First-principles data

MgMn2Cl6 (magnesium manganese chloride) [C2/m]
functional: HSE06
remark: not the ground state
maximum local spin moment: 4.612 μ_B

Sc2TiVO6 [R3]
functional: mTASK
remark: not the ground state
maximum local spin moment: 2.594 μ_B

Mg2V3O8 (magnesium vanadium oxide) [P6_3mc]
functional: PBEsol
maximum local spin moment: 0.765 μ_B

CsF5KMoO [Imm2]
functional: HSEsol
maximum local spin moment: 0.899 μ_B

RbNaMg2P2 [P4mm], neutral P vacancy (site 1 of 2), 24-atom cell
functional: r²SCAN
maximum local spin moment: 0.038 μ_B

FeGeO3 clinopyroxene, (110) facet, thickness t = 13.0 Å
functional: vdW-DF
maximum local spin moment: 3.611 μ_B

NiWO4 (nickel tungsten oxide) [P2/c], +3% (100) biaxial strain, out-of-plane dimension fixed
functional: r²SCAN
remark: not the ground state
maximum local spin moment: 1.703 μ_B
elastic strain energy: 23.69 meV/atom
mean biaxial stress (tension positive): 11.15 GPa
expt.: NiWO4 (P2/c): ordered moment 2.25 μB (for Ni, by neutron diffraction, on a single crystal)

BaCuIO6 [P312]
functional: r²SCAN
maximum local spin moment: 1.008 μ_B

Pb2MnWO6 [C2/m], spins parallel
functional: HSE06
maximum local spin moment: 4.549 μ_B

Eu2SnSeTe2 [Immm]
functional: N12
maximum local spin moment: 6.689 μ_B

CrMn2I6 (chromium manganese iodide) [C2/m], under biaxial strain of +1% in the (001) plane
functional: HSE06
maximum local spin moment: 4.549 μ_B

Ba2TiMnO6 [Fm-3m], on the lattice of Ba2ZrMnO6
functional: HSE06
maximum local spin moment: 2.898 μ_B